## Ag3IO6 (C2/m)
r2SCAN meta-GGA results
mean Bader charge (Ag): 0.93 e
mean Bader charge (I): 3.50 e
mean Bader charge (O): -1.05 e

## SnBa2Sb2 (Cmc21, orthorhombic)
r2SCAN+rVV10 and r2SCAN results
remark: signs depend on the cell's orientation
piezoelectric stress coefficient (e15): -0.27 C/m²
piezoelectric stress coefficient (e24): -0.28 C/m²
piezoelectric stress coefficient (e31): -0.24 C/m²
piezoelectric stress coefficient (e32): -0.08 C/m²
piezoelectric stress coefficient (e33): 0.28 C/m²

## In3Au10Ca4 (Cmce, orthorhombic)
r2SCAN meta-GGA results
absorption of a small sphere in water (400 to 700 nm): 21 μm²/μm³
absorption of a small sphere in water (700 to 1350 nm): 3.0 μm²/μm³

## Ga7Ag5Y (Imm2, orthorhombic)
r2SCAN meta-GGA results
mean Bader basin volume (Y): 17.3 Å³
mean Bader basin volume (Ag): 18.5 Å³
mean Bader basin volume (Ga): 17.7 Å³

## TiMn2Na3Se6 (C2/m, monoclinic)
HSE06 hybrid DFT results
calculated gap of one spin: 1.69 eV

## Ti4GaN3 (P63/mmc, hexagonal)
r2SCAN meta-GGA results
density: 5.64 g/cm³
energy above competing phases: -19 meV/atom
cohesive energy: 6.15 eV/atom
states at Fermi level: 0.17 per eV per atom

## K2Sn2Se5O (P1)
r2SCAN meta-GGA results
lowest optical phonon at the zone centre (negative if imaginary): 42.58 cm⁻¹
mean electronic relative permittivity: 5.184
long-wavelength refractive index (mean over directions): 2.277

## rock salt AgCl (Fm-3m, cubic), at the r2SCAN geometry
r2SCAN with independent particles and r2SCAN's gap, at 589 nm results
refractive index: 2.26
birefringence: 0.000
lab value: refractive index = 2.071 (at 589.3 nm)

## ZnSrBaGe (F-43m, cubic)
r2SCAN meta-GGA results
shear modulus: 23.5 GPa
Young's modulus: 56.7 GPa
Poisson ratio: 0.21
density: 4.88 g/cm³
hydrostatic bulk modulus: 32.3 GPa
universal anisotropy index: 0.03

## Au3Y(001) (Pmmn, orthorhombic), outermost layer 2 Au, subsurface YAu
r2SCAN meta-GGA results
outer atoms move out from slab middle (Au): -0.06 Å

## GaPt (P63/mmc, hexagonal)
r2SCAN meta-GGA results
calculated band gap: 0.00 eV
lab value: GaPt (B20, P213): band gap = 0 eV (a metal, no gap)

## RhTi2 (I4/mmm, tetragonal)
revTPSS results
calculated band gap: 0.00 eV
lab value: RhTi2 (phase not stated): band gap = 0 eV (a metal, no gap)